Simulation summary

| Compound | Space group | Method | Result | measured |
|---|---|---|---|---|
| Ti4O7 | P-1 | r2SCANh | lattice constant a 5.608 Å; lattice constant b 6.909 Å; lattice constant c 7.114 Å; cell angle α 64.04 degrees; cell angle β 70.89 degrees; cell angle γ 74.75 degrees | a = 5.593 Å (X-ray diffraction, on the paper's own axes) |
| Ag3AlGa2O6 | C2/m | HISS | calculated band gap 3.2 eV | - |